Simulation summary

Q: What does r2SCAN+rVV10, harmonic, at constant volume give for Bi₃OTe₃ (space group P6₃/m, #176)?
A: The isochoric heat capacity at 298 K from r2SCAN harmonic lattice dynamics is 167.3 J/(mol K).

Q: What does r2SCAN, harmonic, at constant volume give for MgBe2S3 (space group Imm2)?
A: The isochoric heat capacity at 298 K from r2SCAN harmonic lattice dynamics is 117.6 J/(mol K).

Q: What does r2SCAN, harmonic, at constant volume give for CsTe₂O₆ (space group R3̄m, #166)?
A: The isochoric heat capacity at 298 K from r2SCAN harmonic lattice dynamics is 177.3 J/(mol K).

Task: estimate the r2SCAN, harmonic, at constant volume result for Ni3Ge (space group Pmmn).
Answer: isochoric heat capacity at 298 K from r2SCAN harmonic lattice dynamics 92.4 J/(mol K)

Q: What does r2SCAN, harmonic, at constant volume give for AuCu3-type ScIn₃ (space group Pm3̄m, #221)?
A: The isochoric heat capacity at 298 K from r2SCAN harmonic lattice dynamics is 97.2 J/(mol K).

Task: estimate the r2SCAN, harmonic, at constant volume result for Sr₂CaPd (space group Pnma, #62).
Answer: isochoric heat capacity at 298 K from r2SCAN harmonic lattice dynamics 98.0 J/(mol K)

Task: estimate the r2SCAN, harmonic, at constant volume result for B31 nickel monosilicide (NiSi).
Answer: isochoric heat capacity at 298 K from r2SCAN harmonic lattice dynamics 43.2 J/(mol K)
In experiments on it, the heat capacity is 45.54 J/(mol K) (298.15 K, adiabatic calorimetry).

Task: estimate the r2SCAN+rVV10, harmonic, at constant volume result for Tb₅ZnTe₄ (space group I4/m, #87).
Answer: isochoric heat capacity at 298 K from r2SCAN harmonic lattice dynamics 243 J/(mol K)

Task: estimate the r2SCAN, harmonic, at constant volume result for ScNiGe (space group Pnma, #62).
Answer: isochoric heat capacity at 298 K from r2SCAN harmonic lattice dynamics 69.6 J/(mol K)

Task: estimate the r2SCAN, harmonic, at constant volume result for Sc₆Ti₂N₇ (space group Fm3̄m, #225) (element: Ti).
Answer: isochoric heat capacity at 298 K from r2SCAN harmonic lattice dynamics 286 J/(mol K)

Task: estimate the r2SCAN, harmonic, at constant volume result for Sc₅N₄ (space group C2/m, #12).
Answer: isochoric heat capacity at 298 K from r2SCAN harmonic lattice dynamics 173.7 J/(mol K)

Q: What does r2SCAN, harmonic, at constant volume give for Ga₄TiO₈ (space group C2/m, #12)?
A: The isochoric heat capacity at 298 K from r2SCAN harmonic lattice dynamics is 237 J/(mol K).